{"formula": "ordered Pt3In0.5Ga0.5", "sg": "No. 123", "xc": "r²SCAN", "B_0 [GPa]": 229}
{"formula": "NiIr", "sg": "No. 166", "xc": "r²SCAN", "Ni 3d PDOS at E_F (states/eV/Ni atom)": 1.07, "Ir 5d PDOS at E_F (states/eV/Ir atom)": 0.99}
{"formula": "PbEr2S4", "sg": "No. 62", "xc": "r²SCAN", "rigidity modulus [GPa]": 30.6, "Young's modulus [GPa]": 78.4, "Poisson's ratio ν": 0.28, "D_calc [g/cm^3]": 6.59, "K [GPa]": 59.3, "universal anisotropy index A^U": 0.53, "lab value": "PbEr2S4 (orthorhombic, Cmc21): density 6.616 g/cm³ (calculated from X-ray cell)"}
{"formula": "IrWSe5", "sg": "No. 4", "xc": "r²SCAN+rVV10", "atomic volume [Å³ per atom]": 22.5}
{"formula": "rutile MgF2", "sg": "P42/mnm", "xc": "HSEsol", "calculated E_gap [eV]": 9.43, "lab value": "band gap 12.2 eV"}
{"formula": "Pd(111) on YAlO3(100) (orthorhombic perovskite structure)", "xc": "r²SCAN+rVV10 with HSE06 band edges", "n-type Schottky barrier height [eV]": 3.87}
{"formula": "La5YAu4Ag2", "sg": "No. 107", "xc": "optB86b-vdW", "remark": "doubtful: it includes the strain energy of another functional's geometry", "ΔH_f [eV/atom]": -0.64}
{"formula": "Sr2MnO4", "sg": "P21/c", "xc": "r²SCAN+U", "Curie–Weiss θ [K]": -0.049}
{"formula": "Ti3Nb4Mo2", "sg": "No. 12", "xc": "r²SCAN", "C44 [GPa]": 43.0, "C55 [GPa]": 41.2, "C66 [GPa]": 19.1, "C15 [GPa]": -8.4, "C25 [GPa]": 1.1, "C35 [GPa]": -6.1}
{"formula": "Sc5O", "sg": "No. 15", "xc": "r²SCAN", "remark": "the magnetic order is undecided", "magnetic moment per atom [μB per atom]": 0.13}
{"formula": "NiAs-type CuSn", "sg": "P63/mmc", "case": "(11-22) surface", "xc": "the study of adsorption in BEEF-vdW (on RPBE's structures)", "BEEF-vdW ensemble uncertainty in the H adsorption energy [eV]": 0.08}
{"formula": "La3RhAg", "sg": "Cmcm", "xc": "r²SCAN", "DOS(E_F) [per eV per atom]": 1.11}
{"formula": "Ba2CuOsO6", "sg": "No. 139", "xc": "r²SCAN+U", "magnitude of m_s(Cu) with SOC [μB]": 0.69, "magnitude of m_s(Os) with SOC [μB]": 0.79, "net spin magnetic moment including spin–orbit interaction [μB per formula unit]": 2.72}
{"formula": "Gd3ZnO", "sg": "No. 221", "case": "(110) slab, outermost layer half a layer of Gd, subsurface GdZnO", "xc": "r²SCAN", "specific surface energy [J m⁻²]": 1.07}
{"formula": "Mg4Pd2GeSi", "sg": "No. 187", "xc": "r²SCAN", "bare Drude plasma energy [eV]": 4.75, "minimum unscreened plasma energy over polarizations [eV]": 2.69, "lowest-energy plasmon [eV]": 14.71, "solar-weighted absorptance of an optically thick sample [%]": 45, "visible transmittance T_vis at a film thickness of 10 nm [%]": 22, "width of the hyperbolic region [eV]": 0.15}
{"formula": "Mn4Co8GaSi3", "sg": "No. 166", "xc": "r²SCAN", "magnetic moment per atom [μB per atom]": 1.19}
{"formula": "CaAcAgTe3", "sg": "No. 11", "case": "Ac vacancy (V_Ac)", "xc": "r²SCAN+rVV10 with HSE06 band edges", "remark": "further charges may be stable", "trap level E_t − E_v (+/3−) [eV]": 0.40, "trap depth E_c − E_t (+/3−) [eV]": 1.08}
{"formula": "ZnP2S6", "sg": "No. 15", "case": "S self-interstitial (S_i), in the growth that favours it most", "xc": "r²SCAN with HSE06 band edges", "remark": "further charges may be stable", "defect formation energy at mid-gap [eV]": 0.99}
{"formula": "ScSiSe3", "sg": "No. 148", "xc": "r²SCAN+rVV10", "distance between nearest silicon atoms [Å]": 2.25, "minimum silicon–selenium bond distance d_min [Å]": 2.29, "minimum scandium–selenium bond distance d_min [Å]": 2.74}
{"formula": "Ti5In2Bi", "sg": "No. 139", "case": "(100) slab, 10.4 Å film", "xc": "r²SCAN", "work function φ [eV]": 4.06}
{"formula": "LaScO3", "sg": "No. 148", "xc": "SG4", "mean electronic dielectric constant ε_∞": 4.797, "directionally averaged long-wavelength refractive index": 2.190, "birefringence (n_e − n_o)": -0.053, "lab value": "LaScO3 (Pnma): refractive index 2.15 (film, ellipsometry at 400 nm)"}
{"formula": "CsInS2", "sg": "No. 166", "xc": "DD-r²SCANH", "calculated E_gap [eV]": 3.36}
{"formula": "XeIF7(001) deposited on tetragonal ZrO2(001)", "xc": "r²SCAN+rVV10", "work of separation W_sep [J m⁻²]": 0.18, "smallest cross-interface atomic separation [Å]": 2.64, "interface dipole [eV]": -0.84}
{"formula": "Ca2FeNi3Ge4", "sg": "No. 115", "xc": "r²SCAN", "V_zz at the Ca nucleus [×10²¹ V/m²]": 0.93, "electric field gradient asymmetry η at the calcium nucleus": 0.06, "Ca quadrupolar coupling magnitude [MHz]": 0.921, "highest-frequency Ca NQR line [MHz]": 0.197, "V_zz at the Fe nucleus [×10²¹ V/m²]": 0.37, "electric field gradient asymmetry η at the iron nucleus": 0.43}